Computed values

Compound & Symmetry & System & Method & Result & measured \\
\hline
ZnGa$_{2}$SiP$_{4}$ & I-42m & - & r²SCAN+rVV10 & static dielectric constant 11.3 & - \\
KZn2Sb2 & No. 139 & - & r²SCAN & density 4.95 g/cm³; energy above competing phases 12 meV/atom; cohesive energy 2.11 eV/atom; states at Fermi level 0.20 per eV per atom & - \\
PdBrCl & P-1 & - & rev-vdW-DF2 & density 4.84 g/cm³ & - \\
ScTeI & Pmmn & - & r²SCAN & density-of-states mass of the electrons 1.65 mₑ; electron mass in the lightest direction 0.61 mₑ; electron mass in the heaviest direction 1.77 mₑ; electrons' distance to the next band at their edge 0.00 eV; density-of-states mass of the holes 0.77 mₑ; hole mass in the lightest direction 0.20 mₑ & - \\
Ce$_{2}$Co$_{3}$Al & R-3m & - & GGA-PBE & density 8.39 g/cm³; energy above competing phases 51 meV/atom; cohesive energy 4.87 eV/atom; states at Fermi level 1.31 per eV per atom & - \\
AgNiCrF6 & No. 146 & - & GGA-PBE & density 4.61 g/cm³; energy above competing phases 26 meV/atom; cohesive energy 3.98 eV/atom & - \\
ScHfN$_{2}$ & P4/mmm & - & r²SCAN & least plasma energy over polarisations 6.71 eV; share of sunlight that a flat surface absorbs 24 %; plasmonic quality −ε1/ε2 at 633 nm 6.35; reflectance at 633 nm 90 %; transmittance of daylight through a film 10 nm thick 89 %; contrast of the reflectance between polarisations at 633 nm 6 points & - \\
lanthanum hexaboride & Pm-3m & - & r²SCAN & volume 10.2 Å³/atom & volume 10.26 Å³/atom (diffraction) \\
BN & F-43m & at 2 GPa & PBEsol on HSE06 bands+SOC & electron mobility at 300 K (mean over directions) 1197 cm²/(V s); hole mobility at 300 K (mean over directions) 358.8 cm²/(V s) & BN (cubic, F-43m) at ambient pressure: hole mobility 500 cm²/(V s) (300 K); BN (zincblende, F-43m): electron mobility 200 cm²/(V s) (n-type, highest achieved, donor density 6e16 cm-3) \\
40% AlAs-alloyed GaAs:Be (N_Be = 10^19 cm⁻³, T$_{growth}$ = 650 °C, anion share = 0.3) & - & - & r²SCAN & log10 of the holes per cm³ 19.00; acceptor level 0.0352 eV; supersaturation -0.133 eV & - \\
KLi$_{3}$PbO$_{4}$ & I4/m & - & r²SCAN & formation energy -1.65 eV/atom & - \\
Sn$_{2}$BiSb$_{3}$Te$_{8}$ & Pm & 2D slab, N = 2 layers & DFT-LDA & cleavage energy 0.26 J/m2 & - \\
La3LuO & Pm-3m & - & r²SCAN & density 7.30 g/cm³; energy above competing phases 45 meV/atom; cohesive energy 5.02 eV/atom; states at Fermi level 0.73 per eV per atom & - \\
In$_{3}$Ga$_{2}$AlP$_{6}$ & P3m1 & - & HSE06@PBE & calculated band gap 1.56 eV & - \\
ZrAuAl & P-6m2 & - & r²SCAN & density 9.45 g/cm³; energy above competing phases 8 meV/atom; cohesive energy 4.92 eV/atom; states at Fermi level 0.49 per eV per atom & - \\
Na$_{2}$AlGe & P4/nmm & - & r²SCAN & density 2.41 g/cm³; energy above competing phases 28 meV/atom; cohesive energy 2.57 eV/atom; states at Fermi level 0.16 per eV per atom & - \\